Simulation summary

formula, space group, system, functional, remark, result, experiment
V2AlC(0001) (P63/mmc) on Cs2PtC2(10-10) (P-3m1), -, -, r2SCAN+rVV10 with HSE06 band edges, this method failed a lab check: a barrier's change between two metals on one substrate, Schottky barrier to the conduction band 1.48 eV; Schottky barrier to the valence band 0.04 eV, -
MgPt2Si2, P4/nmm, -, r2SCAN, -, formation energy -0.66 eV/atom, -
Y2ScPt6Pd3, C2/m, -, HSEsol, -, calculated E_gap 0.00 eV, -
HgZn3Se2Te2, P3m1, -, TPSSh, -, calculated E_gap 0.43 eV, -
RhTe2, R-3m, -, "r2SCAN, from the optical spectrum", -, Drude plasma energy ħω_p 4.16 eV, -
Mg2(NO3)(OH)3, P21, -, r2SCAN+rVV10, -, modulus of rigidity 21 GPa; modulus of elasticity in tension 53 GPa, -
LaSnF7, P21/c, electrons, HSE06 + spin-orbit coupling, -, maximum PF/τ at 300 K 3.6 ×10¹⁰ W/(m K² s); maximum PF/τ at 600 K 9.3 ×10¹⁰ W/(m K² s); maximum PF/τ at 900 K 13 ×10¹⁰ W/(m K² s), -
Ba2Cu3RhF12, R-3m, -, r2SCAN+U, -, electron occupation of the 2p subshell per fluorine atom 5.6; centroid of the occupied F 2p PDOS (EF = 0) -5.29 eV, -
Ba2MnSe3, Pnma, -, r2SCAN+rVV10, -, mean atomic volume 30.0 Å³/atom, volume 30.18 Å³/atom (diffraction)
BeZn3S4, I-42m, -, r2SCAN, -, calculated density 3.814 g/cc; mean nearest-neighbour distance 2.204 Å; length of lattice vector a 5.262 Å; lattice parameter c 10.48 Å; average S-site bond length (4 nearest neighbors) 2.279 Å, -
BiAlTeO6, P312, -, r2SCAN, signs depend on the cell's orientation, r22 (ionic) 1.53 pm/V; r41 (ionic) -0.80 pm/V, -
Ba2PN3, Cmcm, -, r2SCAN shifted to the HSE06 gap, -, long-wavelength index of refraction 2.27; clamped-ion dielectric permittivity ε(∞) 5.16; RI at 589 nm 2.39; zero-frequency electronic birefringence Δn(0) 0.015; double refraction for 589 nm light 0.019; optical absorption edge at 1 μm⁻¹ (direct transitions only) 2.88 eV, -